Simulation summary

| crystal | symmetry | case | functional | result | lab value |
|---|---|---|---|---|---|
| rock-salt MgS | Fm3̄m | - | PET-OMAD-S (machine-learned potential) | mean linear thermal expansion coefficient at 300 K 19.33 10⁻⁶/K; mean Grüneisen parameter at 300 K 1.933; heat capacity at constant pressure at 300 K 46.64 J/(mol K); entropy at 298.15 K 50.96 J/(mol K) | linear thermal expansion coefficient = 14.6 10⁻⁶/K (cubic), heat capacity = 45.6 J/(mol K) (298 K), standard entropy = 50.33 J/(mol K) (298.15 K) |
| Ba₂CoO₃Br | P4/nmm | - | a learned potential, harmonic, on a structure that the potential relaxed and DFT didn't | ratio of the lowest phonon gap's upper edge to its lower (1 if there is no gap) by a learned potential 1.21; zero-point energy by a learned potential 41.8 meV per atom; vibrational entropy at 298 K by a learned potential 206.5 J/(mol K) | - |
| WMo2 | I4/mmm | - | PBEsol | entropy at 298.15 K 89.97 J/(mol K) | - |
| Cu₃AgO₂ | R3̄m | - | PBEsol | mean linear thermal expansion coefficient at 300 K 8.236 10⁻⁶/K; mean Grüneisen parameter at 300 K 0.872; heat capacity at constant pressure at 300 K 125.94 J/(mol K); entropy at 298.15 K 189.18 J/(mol K) | - |
| L12 Cu3Au | Pm-3m | - | PBEsol with the coupling to phonons | Sommerfeld coefficient γ 3.00 mJ/(mol K²) | Sommerfeld coefficient = 2.6 mJ/(mol K²) (ordered) |
| Na₂CdH₄ | Fddd | - | PBEsol, harmonic | ratio of the lowest phonon gap's upper edge to its lower (1 if there is no gap) by PBEsol 1.87; zero-point energy by PBEsol 99.2 meV per atom; vibrational entropy at 298 K by PBEsol 148.4 J/(mol K); harmonic heat capacity at 298 K by PBEsol 110.6 J/(mol K) | - |
| CsCl-type MgAu | - | - | PBEsol | mean linear thermal expansion coefficient at 300 K 19.09 10⁻⁶/K; mean Grüneisen parameter at 300 K 2.346; heat capacity at constant pressure at 300 K 49.50 J/(mol K); entropy at 298.15 K 80.42 J/(mol K) | heat capacity = 49.8 J/(mol K) (290 to 373 K, mean over 17-100 C) |
| bcc Li | - | at p = 1 GPa | PBE | mean linear thermal expansion coefficient at 300 K 30.26 10⁻⁶/K; mean Grüneisen parameter at 300 K 0.790; heat capacity at constant pressure at 300 K 23.14 J/(mol K); entropy at 298.15 K 26.64 J/(mol K) | Li (Im-3m) at ambient pressure: linear thermal expansion coefficient = 47 10⁻⁶/K (polycrystal, 273 to 373 K), Grüneisen parameter = 0.9 (298 K), heat capacity = 24.8 J/(mol K) (298.15 K, evaluated compilation); Li (Na type (bcc), Im-3m) at ambient pressure: standard entropy = 29.1 J/(mol K) (298 K) |